Computed values

Calculations on CoNiCu2 (#160) with r2SCAN yield an energy above hull of 64 meV/atom, a cohesive energy of 4.24 eV/atom, a states at Fermi level of 0.60 per eV per atom, an unenhanced Sommerfeld coefficient of 5.64 mJ/(mol K²) and a density of 9.18 g/cm³.
Experiment gives BaBr2·2H2O (C2/c) a standard entropy of 226 J/(mol K) for BaH4(BrO)2 (295 K, table of standard values taken from Lange's Handbook). Calculations on BaBr2·2H2O (#15) with r2SCAN yield a vibrational entropy (50 K) of 36.9 J/(mol K), a vibrational entropy (100 K) of 89.1 J/(mol K), a vibrational entropy (200 K) of 167.4 J/(mol K), a vibrational entropy (298 K) of 222.3 J/(mol K), a vibrational entropy (600 K) of 333.9 J/(mol K) and a vibrational entropy (1000 K) of 425.7 J/(mol K).
Calculations on Ca2Pt3CuSn4 (P-4m2) with r2SCAN yield an energy above hull of 64 meV/atom, a cohesive energy of 4.50 eV/atom, a states at Fermi level of 0.40 per eV per atom, an unenhanced Sommerfeld coefficient of 9.4 mJ/(mol K²), a density of 9.06 g/cm³ and a formation energy with spin-orbit coupling of -0.664 eV/atom.
With r2SCAN, we obtain for CrRh3Ga2 (#164) an energy above hull of 0.0 meV/atom, a cohesive energy of 4.84 eV/atom, a states at Fermi level of 0.59 per eV per atom, an unenhanced Sommerfeld coefficient of 8.28 mJ/(mol K²) and a density of 10.16 g/cm³.
Calculations on RhPtCuSn (#216) with r2SCAN yield an energy above hull of 53 meV/atom, a cohesive energy of 4.90 eV/atom, a states at Fermi level of 0.67 per eV per atom, an unenhanced Sommerfeld coefficient of 6.36 mJ/(mol K²), a density of 13.22 g/cm³ and a formation energy with spin-orbit coupling of -0.312 eV/atom.
With r2SCAN, we obtain for Sc4Co2Pt (#166) an energy above hull of 133 meV/atom, a cohesive energy of 4.95 eV/atom, a states at Fermi level of 0.57 per eV per atom, an unenhanced Sommerfeld coefficient of 9.31 mJ/(mol K²), a density of 6.56 g/cm³ and a formation energy with spin-orbit coupling of -0.482 eV/atom.
With r2SCAN, we obtain for EuGe3 (#194) an isochoric heat capacity (50 K) of 47.6 J/(mol K), an isochoric heat capacity (100 K) of 78.8 J/(mol K), an isochoric heat capacity (200 K) of 93.6 J/(mol K), an isochoric heat capacity (298 K) of 96.8 J/(mol K), an isochoric heat capacity (600 K) of 99.2 J/(mol K) and an isochoric heat capacity (1000 K) of 99.6 J/(mol K).
Calculations on CoPt4Cu (P4/mmm) with r2SCAN yield an energy above hull of 23 meV/atom, a cohesive energy of 5.35 eV/atom, a states at Fermi level of 0.75 per eV per atom, an unenhanced Sommerfeld coefficient of 10.56 mJ/(mol K²), a density of 17.82 g/cm³ and a formation energy with spin-orbit coupling of -0.119 eV/atom.
With r2SCAN+rVV10, we obtain for CsCu2Mn3Te6 (C2/m) an energy above hull of 17 meV/atom, a cohesive energy of 3.39 eV/atom, a states at Fermi level of 0.38 per eV per atom, an unenhanced Sommerfeld coefficient of 10.8 mJ/(mol K²), a density of 6.14 g/cm³ and a formation energy with spin-orbit coupling of -0.516 eV/atom.
With r2SCAN, we obtain for V3PdPt4 (#47) an energy above hull of 40 meV/atom, a cohesive energy of 5.65 eV/atom, a states at Fermi level of 0.69 per eV per atom, an unenhanced Sommerfeld coefficient of 12.96 mJ/(mol K²), a density of 14.86 g/cm³ and a formation energy with spin-orbit coupling of -0.539 eV/atom.
With PBEsol+DMFT, we obtain for Co2CuIn4 (#12) an electronic heat capacity coefficient γ of 45.619 mJ/(mol K²).
Calculations on Zr2Fe3Ge (#194) with r2SCAN yield a vibrational entropy (50 K) of 9.0 J/(mol K), a vibrational entropy (100 K) of 45.6 J/(mol K), a vibrational entropy (200 K) of 120.6 J/(mol K), a vibrational entropy (298 K) of 174.0 J/(mol K), a vibrational entropy (600 K) of 274.2 J/(mol K) and a vibrational entropy (1000 K) of 349.8 J/(mol K).
With r2SCAN, we obtain for Sr2MgRhO6 (I4/m) an isochoric heat capacity (50 K) of 37 J/(mol K), an isochoric heat capacity (100 K) of 91 J/(mol K), an isochoric heat capacity (200 K) of 163 J/(mol K), an isochoric heat capacity (298 K) of 199 J/(mol K), an isochoric heat capacity (600 K) of 234 J/(mol K) and an isochoric heat capacity (1000 K) of 244 J/(mol K).
Calculations on NbNiZn (#194) with r2SCAN yield an energy above hull of 23 meV/atom, a cohesive energy of 4.41 eV/atom, a states at Fermi level of 0.32 per eV per atom, an unenhanced Sommerfeld coefficient of 2.31 mJ/(mol K²) and a density of 8.77 g/cm³.
Calculations on FeB-type titanium monosilicide (TiSi) (#62) (biaxial ε_∥ = -1%, (001) plane) with PBEsol+DMFT yield an electronic heat capacity coefficient γ of 1.448 mJ/(mol K²).
When LaSi (Pnma) is measured, the linear thermal expansion coefficient is 8.3 10⁻⁶/K (293 to 793 K). Calculations on FeB-type LaSi (Pnma) with PBEsol yield a lowest optical phonon at the zone centre (negative if imaginary) of 79.33 cm⁻¹, a mean linear thermal expansion coefficient at 300 K of 8.552 10⁻⁶/K, a mean Grüneisen parameter at 300 K of 1.178, a heat capacity at constant pressure at 300 K of 48.30 J/(mol K) and an entropy at 298.15 K of 68.66 J/(mol K).